{"formula": "Na5GaGe2", "sg": "P21/m, no. 11", "xc": "hybrid DFT (HSE06)", "calculated minimum vertical gap between the valence and conduction bands [eV]": 1.00, "calculated band gap with SOC [eV]": 0.37}
{"formula": "K2PbNpO6", "sg": "Fm-3m, no. 225", "xc": "hybrid DFT (HSE06)", "calculated minimum vertical gap between the valence and conduction bands [eV]": 2.62}
{"formula": "Pb5S2I6", "sg": "C2/m, no. 12", "case": "r2SCAN+rVV10 optimized structure", "xc": "r2SCANh", "calculated minimum vertical gap between the valence and conduction bands [eV]": 2.60, "experiment": "band gap 1.73 eV (diffuse reflectance)"}
{"formula": "Nd7VO4Se8", "sg": "Pbam, no. 55", "xc": "hybrid DFT (HSE06)", "remark": "4f levels left out", "calculated minimum vertical gap between the valence and conduction bands [eV]": 2.31}